Formula	Space group	Method	Result	lab value
GaAlSb2	P-4m2	r2SCAN+rVV10	direction-averaged coefficient of linear thermal expansion (CLTE) at 300 K 5.4 10⁻⁶/K; average linear CTE (300–1000 K) 5.9 10⁻⁶/K; fully quasi-harmonic thermal expansion coefficient at 300 K 5.5 10⁻⁶/K; Grüneisen parameter γ at 300 K 0.68; thermal pressure slope α_V·K_T at 300 K 0.90 MPa/K; ΔV_ZP/V_static 0.35 % of volume	-
Hf3Zn3N	Fd-3m	DFT (r2SCAN)	direction-averaged coefficient of linear thermal expansion (CLTE) at 300 K 10.1 10⁻⁶/K; average linear CTE (300–1000 K) 10.9 10⁻⁶/K; fully quasi-harmonic thermal expansion coefficient at 300 K 10.6 10⁻⁶/K; electronic contribution to the thermal expansion coefficient 0.2 10⁻⁶/K; Grüneisen parameter γ at 300 K 1.75; thermal pressure slope α_V·K_T at 300 K 4.4 MPa/K	-
PdP3	Im-3	DFT (r2SCAN)	direction-averaged coefficient of linear thermal expansion (CLTE) at 300 K 8.6 10⁻⁶/K; average linear CTE (300–1000 K) 9.6 10⁻⁶/K; fully quasi-harmonic thermal expansion coefficient at 300 K 9.0 10⁻⁶/K; electronic contribution to the thermal expansion coefficient 0.1 10⁻⁶/K; Grüneisen parameter γ at 300 K 1.39; thermal pressure slope α_V·K_T at 300 K 2.9 MPa/K	-
Fe3Co3Si2	R3m	DFT (r2SCAN)	direction-averaged coefficient of linear thermal expansion (CLTE) at 300 K 8.4 10⁻⁶/K; average linear CTE (300–1000 K) 9.5 10⁻⁶/K; fully quasi-harmonic thermal expansion coefficient at 300 K 8.8 10⁻⁶/K; electronic contribution to the thermal expansion coefficient 0.1 10⁻⁶/K; Grüneisen parameter γ at 300 K 1.76; thermal pressure slope α_V·K_T at 300 K 5.9 MPa/K	-
2H-molybdenum diselenide	-	r2SCAN+rVV10	direction-averaged coefficient of linear thermal expansion (CLTE) at 300 K 8.0 10⁻⁶/K; average linear CTE (300–1000 K) 8.4 10⁻⁶/K; fully quasi-harmonic thermal expansion coefficient at 300 K 8.5 10⁻⁶/K; Grüneisen parameter γ at 300 K 0.49; thermal pressure slope α_V·K_T at 300 K 0.90 MPa/K; ΔV_ZP/V_static 0.29 % of volume	linear thermal expansion coefficient 7.2 10⁻⁶/K (in the basal plane, 293 to 1073 K, X-ray diffraction)
LaFeGe3	I4mm	DFT (r2SCAN)	direction-averaged coefficient of linear thermal expansion (CLTE) at 300 K 13.9 10⁻⁶/K; average linear CTE (300–1000 K) 14.4 10⁻⁶/K; fully quasi-harmonic thermal expansion coefficient at 300 K 14.9 10⁻⁶/K; electronic contribution to the thermal expansion coefficient 0.1 10⁻⁶/K; Grüneisen parameter γ at 300 K 1.64; thermal pressure slope α_V·K_T at 300 K 3.4 MPa/K	-
rutile MoO2	P42/mnm	r2SCAN+U	direction-averaged coefficient of linear thermal expansion (CLTE) at 300 K 4.1 10⁻⁶/K; average linear CTE (300–1000 K) 5.3 10⁻⁶/K; fully quasi-harmonic thermal expansion coefficient at 300 K 4.1 10⁻⁶/K; Grüneisen parameter γ at 300 K 1.05; thermal pressure slope α_V·K_T at 300 K 2.9 MPa/K; ΔV_ZP/V_static 0.59 % of volume	-
delafossite AgAlO2	R-3m	DFT (r2SCAN)	direction-averaged coefficient of linear thermal expansion (CLTE) at 300 K 7.2 10⁻⁶/K; average linear CTE (300–1000 K) 8.9 10⁻⁶/K; fully quasi-harmonic thermal expansion coefficient at 300 K 7.4 10⁻⁶/K; Grüneisen parameter γ at 300 K 1.31; thermal pressure slope α_V·K_T at 300 K 3.6 MPa/K; ΔV_ZP/V_static 0.83 % of volume	-
Ti2GeSi	P21/m	DFT (r2SCAN)	direction-averaged coefficient of linear thermal expansion (CLTE) at 300 K 9.1 10⁻⁶/K; average linear CTE (300–1000 K) 10.1 10⁻⁶/K; fully quasi-harmonic thermal expansion coefficient at 300 K 9.4 10⁻⁶/K; electronic contribution to the thermal expansion coefficient 0.1 10⁻⁶/K; Grüneisen parameter γ at 300 K 1.61; thermal pressure slope α_V·K_T at 300 K 3.8 MPa/K	-
Ta4AlC3	P63/mmc	DFT (r2SCAN)	direction-averaged coefficient of linear thermal expansion (CLTE) at 300 K 5.6 10⁻⁶/K; average linear CTE (300–1000 K) 6.5 10⁻⁶/K; fully quasi-harmonic thermal expansion coefficient at 300 K 5.8 10⁻⁶/K; Grüneisen parameter γ at 300 K 1.61; thermal pressure slope α_V·K_T at 300 K 4.1 MPa/K; ΔV_ZP/V_static 0.46 % of volume	linear thermal expansion coefficient 8.2 10⁻⁶/K (413 MAX phase, polycrystal, dilatometry)